Computed values

Formula  Space group  Case  Theory  Remark  Result
MgPtPd₂  P4/mmm, #123  -  HSE06  -  computed bandgap 0.00 eV
YRh₂In₅  Immm, #71  -  r²SCAN  -  dNN(Rh–In) 2.68 Å; dNN(Y–Rh) 3.20 Å
La2AlSb4  P-4m2  -  r²SCAN+rVV10  -  first-step mass gain due to Mg uptake 2.0 %
MnAg₂  Immm, #71  -  r²SCAN  -  computed bandgap 0.00 eV
TiTa₂Mo₆  P3̄1m, #162  (101̄0) facet, 13.3 Å thick film  HSE12s  -  work function φ 4.62 eV
ZrVS₃Se  Pm, #6  -  HSE06  -  maximum site-projected spin moment 1.169 μB
Na₂Nb₄O₇(SeO₃)₄  P1̄, #2  -  r²SCAN  -  ⟨V_Bader⟩(Na) 9.1 Å3; ⟨V_Bader⟩(Nb) 9.2 Å3; ⟨V_Bader⟩(Se) 15.7 Å3; ⟨V_Bader⟩(O) 15.4 Å3
HgInGaSe₄  I4̄, #82  -  r²SCAN+rVV10  -  dNN(Ga–Se) 2.42 Å; dNN(In–Se) 2.61 Å; dNN(Hg–Se) 2.67 Å
Sr2(NO3)(OH)3  P-62m  -  r²SCAN  signs depend on the cell's orientation  linear electro-optic coefficient r11 0.08 pm/V
Zr3AlO  Cmcm  pH: 7  a Pourbaix diagram (r²SCAN, with tabulated energies of ions and oxides)  -  aqueous decomposition free energy ΔG_pbx at 1.23 V and pH 7 6.73 eV atom⁻¹; proportion of atoms other than O and H forming aqueous or gaseous species at 1.23 V and pH 7 0.00 %; Pilling–Bedworth ratio for the O-containing solids formed at pH 7 and 1.23 V 1.8
C₈H₁₃CdCl₂N₅O₄  P1̄, #2  -  r²SCAN+rVV10 shifted to the HSE06 gap  -  E_onset (direct absorption, α = 1/μm) 4.47 eV; computed absorption onset energy minus bandgap 0.02 eV; E_onset (direct absorption, α = 10/μm) 4.55 eV; direct contribution to the absorption coefficient at 589 nm 0.00 per μm; η_max of an ideal 0.5 μm thick solar cell (direct transitions only) 0.0 %
SmEuCuS₃  Pnma, #62  -  r²SCAN  -  bulk modulus 59 GPa